formula  symmetry  system  lab value  method  remark  result
SrGaSnH  P3m1  -  -  DFT (PBEsol)  -  wavenumber of the lowest-lying optical phonon at the Brillouin zone centre (negative if imaginary) 106.9 1/cm
Li2NdIn  Fm-3m  -  -  DFT (r2SCAN)  -  ρ 5.30 g/cc; E_hull (compound itself excluded from the hull) -62 meV per atom; DOS at the Fermi level 0.21 per eV per atom
MgAl2O4 spinel  Fd-3m  at 3 GPa  MgAl2O4 (cubic spinel, Fd-3m) at ambient pressure: highest zone-centre phonon 768 cm⁻¹ (single crystal, confocal Raman)  DFT (PBEsol)  without LO-TO splitting  maximum zone-center phonon frequency (no LO-TO splitting) 759 1/cm
trigonal CrNaRb2I6  P-3m1, no. 164  -  -  DFT (r2SCAN)  -  ρ 3.89 g/cc; E_hull (compound itself excluded from the hull) 21 meV per atom; E_coh per atom 2.59 eV/atom
hexagonal Co6MoNb  P-6m2, no. 187  -  -  DFT (PBE)  -  atomic volume 11.7 Å^3/atom
trigonal AlGa2N3  P3m1, no. 156  (0001) in-plane biaxial strain of +2%  -  DFT (PBEsol)  -  longitudinal sound velocity v_l (polycrystalline) 7.861 km s⁻¹; v_t (polycrystal) 4.618 km s⁻¹; Debye temperature from elastic constants 676.2 K
RbCu3O4  P4/mmm  -  -  r2SCAN+rVV10  -  modulus of rigidity (G) 29 GPa; Young's modulus (Y) 74 GPa
NbOCl2  Fddd  -  -  r2SCAN+rVV10  -  net magnetic moment μ 0.00 Bohr magnetons per atom